Calculated properties

In$_{0.1875}$Ga$_{0.8125}$As$_{0.75}$Sb$_{0.25}$/CdS, coherently strained to (110)-oriented InP was studied in HSE06+SOC, where its VBO (In$_{0.1875}$Ga$_{0.8125}$As$_{0.75}$Sb$_{0.25}$ relative to CdS) equals 1.685 eV, its theoretical band gap of In$_{0.1875}$Ga$_{0.8125}$As$_{0.75}$Sb$_{0.25}$ equals 0.538 eV and its theoretical band gap of CdS equals 2.087 eV.
Within r2SCAN+rVV10 and r2SCAN, Cs2AgBiCl6 double perovskite (Fm-3m) is found to have an electron Fröhlich coupling constant of 2.59, an electron polaron stabilization energy of 57 meV, an electron-polaron mass m$_{pol}$ of 0.65 m_e, a hole polaron coupling constant (Froehlich alpha) of 2.90, a hole polaron stabilization energy of 64 meV and a polaron-renormalised hole mass of 0.88 m_e.
Within r2SCAN, LaNiRhZn (R3m) is found to have a ratio of absorption cross-section to particle volume for a small sphere suspended in water at wavelengths of 400 to 700 nm of 16 μm²/μm³ and a ratio of absorption cross-section to particle volume for a small sphere suspended in water at wavelengths of 700 to 1350 nm of 5.5 μm²/μm³.
Within PET-OMAD-S (machine-learned potential), full-Heusler LiIrGa$_{2}$ is found to have an average volume per atom of 13.6 A^3/atom. When it is measured, the volume is 13.53 Å³/atom (diffraction).
Within r2SCAN+U, YBi$_{3}$Cr$_{4}$O$_{12}$ (Pm) is found to have an elastic constant C$_{44}$ of 104 GPa, an elastic constant C$_{55}$ of 103 GPa, an elastic constant C$_{66}$ of 87.1 GPa, an elastic constant C$_{15}$ of 3.7 GPa, an elastic constant C$_{25}$ of -0.9 GPa and an elastic constant C$_{35}$ of -0.6 GPa.
Within r2SCAN, La$_{6}$In$_{5}$Bi (Immm) is found to have an electric field gradient V$_{zz}$ at Bi of -25.2 ×10²¹ V/m², a η of the EFG at Bi of 0.16, a modulus of the bismuth nuclear quadrupole coupling e²Qq/h of 257 MHz and a highest NQR transition frequency for Bi of 42.8 MHz.
BaWO$_{4}$(001) [I4$_{1}$/a] on a LaInO$_{3}$(100) [Pnma] substrate was studied in r2SCAN+rVV10 with HSE06 band edges, where its VBO (BaWO$_{4}$ relative to LaInO$_{3}$) equals -1.47 eV and its CBO (BaWO$_{4}$ relative to LaInO$_{3}$) equals 0.39 eV.
La$_{2}$GaTe (P4/mmm) was studied in PBEsol, where its E$_{f}$ equals -1.00 eV per atom.
Y$_{2}$ZnS$_{4}$ (Pnma) was studied in r2SCAN, where its static k value equals 13.0.
BeTa$_{2}$O$_{6}$ (R32) was studied in r2SCAN, where its theoretical density equals 7.84 g/cc, its energy relative to competing phases equals 85 meV atom⁻¹ and its cohesive energy E$_{c}$ equals 7.06 eV per atom.
Within r2SCAN+SOC, valence-band holes in tritin tetraoxide (P4$_{2}$/mbc) is found to have a 300 K Seebeck coefficient when doped to 1e+18 carriers per cubic centimeter of 633 μV/K, a 300 K Seebeck coefficient when doped to 1e+19 carriers per cubic centimeter of 436 μV/K, a 300 K Seebeck coefficient when doped to 1e+20 carriers per cubic centimeter of 245 μV/K and a 300 K Seebeck coefficient when doped to 1e+21 carriers per cubic centimeter of 89 μV/K.
Within r2SCAN+rVV10, CsTb$_{2}$Ag$_{3}$Se$_{5}$ (Cmcm) (remark: 4f levels left out) is found to have a theoretical minimum direct band gap of 1.56 eV.
Within r2SCAN+rVV10, RuAl(110) on AlN(10−10) (wurtzite structure) is found to have a metal–substrate distance of 2.02 Å.
KCr(C$_{2}$O$_{4}$)$_{2}$·2H$_{2}$O (C2/m) was studied in r2SCAN+U, where its Cr atomic magnetic moment μ(Cr) equals 2.43 μ_B.
ordered GeTe$_{0.5}$Se$_{0.5}$ (Pm) was studied in r2SCAN+SOC (remark: The undoped crystal's own electrons and holes change the coefficient by 10 μV/K or more up to 10¹⁸ per cm³ at 300 K, up to 10¹⁹ at 600 K and up to 10²⁰ at 900 K, and the second set's often at heavier doping and lower temperature too. Those values hang on the gap, and on giving electrons and holes the same relaxation time. r2SCAN usually makes a gap too narrow. HSE06 gives these bands a gap of 0.11 eV), where its undoped Seebeck coefficient along the third-best conducting direction at 300 K equals 93 μV/K, its undoped Seebeck coefficient along the third-best conducting direction at 600 K equals 2 μV/K and its undoped Seebeck coefficient along the third-best conducting direction at 900 K equals 9 μV/K.
A randomly substituted solid solution of MgGe$_{0.25}$Si$_{0.75}$As$_{2}$ (I-42d) was studied in r2SCAN, where its E$_{mix}$ equals 0.4 meV atom⁻¹, its regular-solution interaction parameter equals 0.009 eV per shared site, its theoretical density equals 3.74 g/cc and its unit-cell volume increase over the Vegard value equals 0.0 %.
Mg$_{Al}$ in Zr$_{3}$AlC$_{2}$ MAX phase (1/6 substitution) was studied in HSE06, where its near-Fermi-level density of states (DOS, window half-width ≈ 0.4 eV) equals 0.274 states/eV per atom.
Ag(110) [Fm-3m] deposited on NbSe$_{3}$(001) [P2$_{1}$/m] was studied in r2SCAN+rVV10, where its work of separation equals 1.07 J m⁻², its minimum interfacial distance equals 2.57 Å and its work function difference (Ag minus NbSe$_{3}$) equals -1.10 eV.
Within PBEsol, Hg4SeTe3 (Pmm2) is found to have a bulk modulus K of 44 GPa.
Within PBEsol, manganese distannide (I4/mcm) is found to have an average volume per atom of 18.8 A^3/atom. As measured, MnSn2 (I4/mcm) has a volume of 19.94 Å³/atom (157 K, diffraction).
Within r2SCAN shifted to the HSE06 gap, CaCr2Se4 (P2/m) is found to have a theoretical E$_{onset}$ − E$_{g}$ of 0.69 eV, a lowest photon energy with direct absorption coefficient α$_{dir}$ ≥ 10 μm⁻¹ of 1.90 eV, a direct contribution to the absorption coefficient at 589 nm of 10 per μm and an ideal PCE at 0.5 μm absorber thickness (direct transitions only) of 14.5 %.
SrCu$_{2}$O$_{3}$ (Cmmm) was studied in HSE06, where its largest sphere-integrated Cu moment magnitude equals 0.67 μ_B.
Within r2SCAN+rVV10, C$_{10}$H$_{10}$Br$_{4}$MnN$_{2}$ (C2/c) is found to have a Pugh ratio (K/G) of 2.85, a longitudinal wave velocity of 3.66 km/s, a shear wave velocity of 1.79 km/s, an average speed of sound of 2.01 km/s, a θ$_{D}$ of 260 K and a minimum lattice thermal conductivity of 0.76 W m-1 K-1.
ScGaSi2 (P-3m1) was studied in SevenNet-l3i5 (machine-learned potential) (remark: without LO-TO splitting), where its maximum zone-center phonon frequency (no LO-TO splitting) equals 348 cm⁻¹.